DFT results

We ran DFT-r2SCAN on a ZnGa2SiAs4(110) slab in I-42m (top layer Ga2As2, then ZnSiAs2, from the bulk band edges) and found that its valence band maximum below the vacuum level is 5.15 eV. We ran DFT-HSE06 on the (100) surface of Sr3ScSb3 in P21/c (ending in SrSb over Sr, from the bulk band edges) and found that its valence band maximum below the vacuum level is 4.35 eV. When the (100) surface of HoGaO3 in Pnma is calculated with DFT-r2SCAN (remark: 4f levels left out), the valence band maximum below the vacuum level is 6.49 eV. We ran r²SCAN+rVV10 on a Sr3AsN(121) slab in Pnma (top layer 4 Sr, then Sr, from the bulk band edges) (remark: The ionisation energy lies outside the usual range, so it may be wrong) and found that its valence band maximum below the vacuum level is 1.76 eV. When the (0001) surface of LaMnSbO6 in P312 (ending in half a plane of La over 3 O, from the bulk band edges) is calculated with r²SCAN+U, the valence band maximum below the vacuum level is 4.78 eV. We ran DFT-HSE06 on the (001) surface of Gd11Y5O24 in C2 (ending in GdO3 over GdY, from the bulk band edges) and found that its valence band maximum below the vacuum level is 5.57 eV. When an AgPS(011) slab in Pnma (top layer Ag, then P, from the bulk band edges) is calculated with DFT-r2SCAN, the valence band maximum below the vacuum level is 5.17 eV. When a Bi2GeS4(001) slab in Pnma (top layer 2 S, then Ge, from the bulk band edges) is calculated with DFT-HSE06, the valence band maximum below the vacuum level is 6.35 eV. When a hexagonal LaBr3(11-20) slab in P63/m (top layer Br, then Br, from the bulk band edges) is calculated with DFT-HSE06, the valence band maximum below the vacuum level is 7.89 eV. When a LiF2H(10-10) slab in R-3m (film thickness 4.3 Å) is calculated with TM, the valence band maximum below the vacuum level is 7.38 eV. When the (110) surface of CrSnGeO6 in P42nm (ending in 2 O over O, from the bulk band edges) is calculated with r²SCAN+U, the valence band maximum below the vacuum level is 7.07 eV. Measurements on SrSnO3 (Pnma) find a surface ionisation energy of 7.923 eV (film, 11 nm, in situ UPS). When a SrSnO3(11-20) slab in R-3c (film thickness 5.8 Å) is calculated with HISS, the valence band maximum below the vacuum level is 7.17 eV. When the (10-10) surface of SrIrTeO6 in P312 (ending in Te over 2 O, from the bulk band edges) is calculated with DFT-r2SCAN, the valence band maximum below the vacuum level is 5.09 eV. When a xenotime YPO4(110) slab (top layer 2 O, then YP, from the bulk band edges) is calculated with DFT-r2SCAN, the valence band maximum below the vacuum level is 8.13 eV. When a Ca3SiO(110) slab in Imma (top layer a half-occupied layer of CaSi, then Ca, from the bulk band edges) is calculated with DFT-r2SCAN, the valence band maximum below the vacuum level is 2.44 eV. When the (10-10) surface of CaAlSiH in P3m1 (ending in AlH over Si, from the bulk band edges) is calculated with DFT-HSE06, the valence band maximum below the vacuum level is 5.57 eV. When a (100) thin film of SrO2 (around 10 angstroms thick, outermost oxygen swapped out for selenium) is calculated with rMS-RPBEl, the valence band maximum below the vacuum level is 5.08 eV. When a Li2CoSnS4(010) slab in Pc (top layer S, then LiCoS, from the bulk band edges) is calculated with DFT-r2SCAN, the valence band maximum below the vacuum level is 5.88 eV. When a 2D sheet of NaAlP2Se6 is calculated with TM, the valence band maximum below the vacuum level is 6.24 eV. We ran DFT-HSE06 on the (100) surface of PbSnTe2 in P4/mmm (ending in half a plane of SnTe over PbTe, from the bulk band edges) and found that its valence band maximum below the vacuum level is 4.23 eV. When a CdSn4Se5(100) slab in I4/m (film thickness 18.6 Å) is calculated with sX-LDA, the valence band maximum below the vacuum level is 4.61 eV. When a SiS2(110) slab in Pna21 (film thickness 13.9 Å) is calculated with DFT-PBEsol, the valence band maximum below the vacuum level is 6.19 eV. When the (0001) surface of RbYTe2 in P63/mmc (ending in half a plane of Rb over Te, from the bulk band edges) is calculated with DFT-HSE06 (remark: The ionisation energy lies outside the usual range, so it may be wrong), the valence band maximum below the vacuum level is 1.96 eV. We ran DFT-HSE06 on a ScSbTe3(001) slab in Pnma (top layer Te, then Sb, from the bulk band edges) and found that its valence band maximum below the vacuum level is 5.24 eV. We ran DFT-HSE06 on an Y6IrI10(010) slab in P-1 (top layer I, then I and Y, from the bulk band edges) and found that its valence band maximum below the vacuum level is 4.23 eV. We ran DFT-HSE06 on the (10-14) surface of FeGaF6 in R-3 (ending in 2 F over FeGaF2, from the bulk band edges) and found that its valence band maximum below the vacuum level is 12.41 eV. We ran DFT-r2SCAN on the (110) surface of HgBeS2 in Pna21 (ending in S over Be, from the bulk band edges) and found that its valence band maximum below the vacuum level is 6.20 eV. When a Sr2GdSbO6(10-1) slab in P21/c (top layer O, then O and O, from the bulk band edges) is calculated with DFT-HSE06, the valence band maximum below the vacuum level is 6.86 eV. When a CaCr(PO4)2(11-2) slab in C2/m (top layer O, then O, from the bulk band edges) is calculated with DFT-HSE06, the valence band maximum below the vacuum level is 8.91 eV. We ran DFT-r2SCAN on an orthorhombic SrPbO3(010) slab in Pnma (top layer O, then Pb, from the bulk band edges) and found that its valence band maximum below the vacuum level is 6.21 eV. When the (100) face of spurrite (Ca5Si2O8(CO3)) (top layer a half-occupied layer of Ca, then O, O, O, Ca, SiO, SiO, Ca, O, O, O, 2 Ca and O, from the bulk band edges) is calculated with DFT-HSE06, the valence band maximum below the vacuum level is 5.26 eV. We ran DFT-HSE06 on a KNaNdNbO5(101) slab in P4/nmm (top layer a half-occupied layer of Na, then a half-occupied layer of Na and 2 O, from the bulk band edges) (remark: 4f levels left out) and found that its valence band maximum below the vacuum level is 5.17 eV.